DFT results

Crystal & Space group & Case & Functional & Remark & Result & expt. \\
\hline
rock-salt InTe & - & -2.4% biaxial strain in the (111) plane & DFT-PBEsol & - & D(E) averaged from about 0.2 eV below to about 0.2 eV above E_F 0.446 states/eV per atom; mean carrier speed at the Fermi energy 10.27 10⁵ m/s; E(ε) − E(0) 6.851 meV per atom; mean in-plane stress σ_∥ (positive = tensile) -1.615 GPa & - \\
LaCo4Sn3Sb9 & No. 146 & - & AMSET without the carriers' screening of phonons (r²SCAN's bands fitted to HSE06's, with spin-orbit coupling) & - & fraction of electron scattering due to polar phonons in the pure crystal at 300 K 96 %; n-type power factor anisotropy at 300 K (AMSET, best-axis peak over worst-axis value at the same doping) 1.0; AMSET-calculated best-axis power factor (PF) at 300 K, maximized over electron concentration 85.9 μW/(cm K²); electrical conductivity at an electron concentration of 10¹⁹ cm⁻³ and 300 K (AMSET) 273 S/cm; AMSET-calculated mobility at 300 K for an electron concentration of 10¹⁹ cm⁻³ 170 cm² V⁻¹ s⁻¹ & - \\
Sc8AsSe4S3 & R-3m & - & DFT (r2SCAN) & - & elastic constant C11 159 GPa; elastic constant C12 54.6 GPa; elastic constant C13 64.8 GPa; elastic constant C33 151 GPa; elastic constant C44 72.8 GPa; elastic constant C14 -25.5 GPa & - \\
Li2SmSbS4 & No. 10 & - & hybrid DFT (HSE06) & 4f levels left out & calculated smallest valence-to-conduction band separation at the same k-point 2.44 eV; calculated band gap including spin-orbit coupling 1.86 eV; calculated smallest direct gap including spin–orbit coupling (SOC) 2.39 eV & - \\
zinc-blende HgSe & No. 216 & - & DFT-PBEsol & - & volume per atom 29 Å³/atom & volume 27.98 Å³/atom (diffraction) \\
CdBeSe2 & Pna21 & interstitial H & DD-RSH-CAM & - & ε(+/−) − E_v 2.04 eV; E_c − ε(+/−) 1.27 eV & - \\
V2SiO6 & No. 14 & - & r²SCAN+U & - & calculated energy gap 1.1 eV & - \\
LiI & No. 164 & +0.5% uniaxial strain along [1-100] & HSE06+D3 & - & volume per atom 33 Å³/atom & unstrained LiI (Fm-3m): volume 27.00 Å³/atom (diffraction) \\
NaAgSnCl4 & No. 74 & - & r²SCAN+rVV10 shifted to the HSE06 gap & - & index of refraction along a at a wavelength of 589 nm 1.99; b-axis refractive index at 589 nm 2.02; real part of the refractive index for E ∥ c at 589 nm 2.01 & - \\
TiMoS2Te2 & No. 156 & on the lattice of ZrMoS2Te2 & rev-vdW-DF2 & - & calculated energy gap 0.0 eV & - \\
AlVW2O8 & No. 13 & - & r²SCAN+U shifted to the HSE06 gap & - & calculated absorption onset relative to the band gap 0.14 eV; threshold energy for direct absorption of 10 per micrometer 2.07 eV; direct absorption coefficient at 589 nm 12 per μm; theoretical maximum power conversion efficiency of a 0.5 μm thick solar cell from direct absorption 27.8 % & - \\
RbYbHfF7 & No. 63 & - & DFT (r2SCAN) & - & reflectivity at 450 nm 4 %; reflectivity at 550 nm 5 %; reflectivity at 633 nm 4 %; reflectivity at 650 nm 4 % & - \\
Rh2O3(II)-type Ga2O3 & - & - & DFT (r2SCAN) & - & high-frequency dielectric constant 4.21; ionic dielectric constant ε_ion 11.6; n 2.05; refractive index anisotropy (Δn) 0.011; electronic zero-frequency reflectivity R(0) 0.119; clamped-ion polarisability 5.79 Å³ per formula unit & Ga2O3 (β, C2/m): electronic permittivity 3.6, refractive index 1.95 (at 800 nm, approximate, anisotropy very small) \\
PtSbAs & No. 62 & face: (0 1 1), rich: As & DFT (r2SCAN) & - & surface energy of the most stable (011) termination in the As-rich limit 0.67 J/m² & - \\
Cs2Li4BiAs & Pmm2 & - & r²SCAN+rVV10 & - & ΔE(VB1–VB2) 0.45 eV & - \\
ordered Hf0.75Ti0.25N & No. 221 & V_N migration, path: the easiest & r²SCAN on a learned potential's paths & - & E_m 2.78 eV & - \\
spinel ZnGa2O4 & Fd-3m & Li on Zn's site & r²SCAN with HSE06 band edges & - & E_ZPL (electron capture, initial charge 0) 3.48 eV; lattice relaxation energy for electron capture by the 0 charge state 1.08 eV; mean phonon energy E_ph for capture of an electron by the 0 charge state 58 meV; lower bound on the Huang–Rhys factor S for electron capture in charge state 0 18.7; configuration-coordinate crossing-point barrier for electron capture by the 0 charge state 1.34 eV; free-to-bound emission peak (radiative electron capture, initial q = 0) 2.40 eV & - \\
KBiMnBr6 & No. 163 & - & r²SCAN+U+rVV10 & - & volume per atom 34 Å³/atom & - \\
Li2PbGeCl6 & R3 & - & r²SCAN+rVV10 & - & volume per atom 24 Å³/atom & - \\
TaNi2Al & No. 123 & - & r²SCAN+rVV10 & - & volume per atom 13 Å³/atom & - \\
interface of InP with In0.625Al0.375As0.875P0.125 grown on InP(001) & - & - & HSE06+SOC & - & CBO (In0.625Al0.375As0.875P0.125 − InP) 0.093 eV; VBO (InP − In0.625Al0.375As0.875P0.125) -0.218 eV; calculated energy gap of InP 1.384 eV; calculated energy gap of In0.625Al0.375As0.875P0.125 1.259 eV & - \\
CuBC4N4 & No. 215 & Co_Cu, 1 in 4 & DFT (r2SCAN) & - & lattice parameter a 5.380 angstrom; average bond length at the dopant site (4 nearest neighbors) 1.905 angstrom; volume change per atom -0.289 % & - \\
Ba6Nb5S17 & No. 1 & - & hybrid DFT (HSE06) & - & maximum absolute site-projected moment within Nb spheres 0.26 Bohr magnetons & - \\
MoP(10-10) (P-6m2)/MgV2O6(001) (C2/m) junction & - & - & r²SCAN+rVV10 & - & shortest distance across the interface 1.60 angstrom; interfacial dipole energy 0.501 eV & - \\
Y2MgRh2 & Immm & - & DFT (r2SCAN) & - & volume-normalised absorption cross-section of a small spherical particle in water over 400–700 nm 16 μm²/μm³; volume-normalised absorption cross-section of a small spherical particle in water over 700–1350 nm 6.7 μm²/μm³ & - \\
Mg2SiO4 & No. 36 & Zr_Mg (4-fold site), 1 in 12 & N12 & doubtful: the moment doesn't fit the electron count, so bands are partly filled on this k-mesh & calculated width of the largest electronic gap close to E_F 4.672 eV; calculated energy gap between occupied and unoccupied states 0.000 eV & undoped Mg2SiO4 (forsterite, Pnma): band gap 8.4 eV (single crystal) \\
Tl2HfMo3O12 & No. 155 & - & r²SCAN+U & - & E_form -2.1 eV/atom & - \\
NiBe3 & P3m1 & - & DFT (r2SCAN) & - & B_0 160 GPa & - \\
Y7Co6Sn23 & No. 164 & - & DFT (r2SCAN) & - & volume per atom 22 Å³/atom & - \\
YCoMnF7 & No. 19 & - & r²SCAN+U & - & magnetization M 0.0 μB/atom & - \\
Ga2HfF6 & No. 164 & - & r²SCAN+rVV10 & - & ΔE_hull 177 meV per atom; cohesive energy 4.99 eV/atom; ρ_calc 4.39 g/cm³; energy of formation including the spin-orbit interaction -2.981 eV/atom & - \\
Co3NiSi8 & No. 221 & - & DFT (r2SCAN) & - & magnetization M 0.0 μB/atom & - \\